We ran r2SCAN+rVV10 on CaHCl₂ (C2/m) and found that its calculated band gap is 6.1 eV.
We ran HSE on GaNb₄Si (I422) (using the Zr₄GaSi cell parameters) and found that its calculated band gap is 0.0 eV.
We ran HSE on zinc-blende InSb (F-43m) (+1.2% uniaxial strain along [001]) and found that its calculated band gap is 0.2 eV. Experimentally, unstrained InSb (F-43m) has a band gap of 0.17 eV (298 K).
We ran HSE on GeS₂ (Fdd2) (applied [001]–[010] shear of +3%) and found that its calculated band gap is 3.7 eV. As measured, unstrained GeS2 (phase not stated) has a band gap of 3.4 eV.
We ran r²SCAN on IrAg₂NaCl₆ (R3̄) and found that its calculated band gap is 2.3 eV.
When BaAgInBi2 (I-4m2) is calculated with HSE, the calculated band gap is 0.0 eV.
When NpCdRa₂O₆ (Fm3̄m) is calculated with HSE, the calculated band gap is 3.7 eV.
We ran HSE on CrMoSi₄ (C2/m) and found that its calculated band gap is 0.0 eV.
We ran r²SCAN on MgZr3Cu4 (I4/mmm) and found that its calculated band gap is 0.0 eV.
When Sc₂Se₂S (Immm) is calculated with HSE, the calculated band gap is 1.2 eV.
When chalcopyrite BeGeP₂ is calculated with GW (G0W0@r2SCAN), the calculated band gap is 1.8 eV.
We ran HSE06+D3(BJ) on a sheet of SnAsSe₃ and found that its calculated band gap is 0.0 eV.
When AuKO₂ (Cmcm) ((001) in-plane biaxial strain of -1.5%) is calculated with PBEsol+D3(BJ), the calculated band gap is 1.4 eV.
When ScCs₂F₅ (P4/mmm) is calculated with HSE, the calculated band gap is 8.3 eV.
When FeCeCsS₃ (P2₁/m) is calculated with HSE, the calculated band gap is 2.3 eV.
We ran HSE on CaCl₂·6H₂O (P321) and found that its calculated band gap is 6.5 eV.
When Ti₃Ba₃O₈ (P1̄) is calculated with HSE, the calculated band gap is 0.8 eV.
We ran r2SCAN+U on NpCaCsBr₆ (P3̄1c) and found that its calculated band gap is 2.9 eV.
When Pd₆CoFe (P4/mmm) ((001) in-plane biaxial strain of -0.75%) is calculated with GGA-PBEsol, the calculated band gap is 0.0 eV.
We ran TASK on CH₃N₃O₂Se (P1̄) and found that its calculated band gap is 4.4 eV.
When K₅Cs₂O₂Br₃ (I4/mmm) is calculated with HSE, the calculated band gap is 2.4 eV.
We ran HSE on NbClF8 (Pcca) and found that its calculated band gap is 5.5 eV.
When C₁₀H₁₂N₂OS₂ (P1̄) is calculated with HSE, the calculated band gap is 3.1 eV.
When rorisite (CaFCl) (P4/nmm) ((001) in-plane biaxial strain of -1.2%) is calculated with TPSS, the calculated band gap is 5.9 eV.
When MnGe₅₃ (F4̄3m) is calculated with HSE, the calculated band gap is 0.0 eV.
When ZrHgI₂ (R3m) is calculated with r2SCAN+rVV10, the calculated band gap is 0.6 eV.
We ran HSE on Al₃Cu₂Ni (P3̄m1) and found that its calculated band gap is 0.0 eV.
We ran HSE06+D3 on SrB₆ (Pm3̄m) and found that its calculated band gap is 0.3 eV. Measurements on it find a band gap of 1.15 eV (cubic hexaboride, single crystal, ARPES).
We ran r²SCAN on LiSrAmTeO6 (Pc) and found that its calculated band gap is 0.5 eV.
We ran r²SCAN on Rh₂LaCa (P4/mmm) and found that its calculated band gap is 0.0 eV.
When Ra₂NpCmO₆ (C2/m) is calculated with r²SCAN, the calculated band gap is 1.0 eV.
When a (11-20) film of Gd₂O₃ (ca. 7 Å thick) is calculated with HISS, the calculated band gap is 4.3 eV.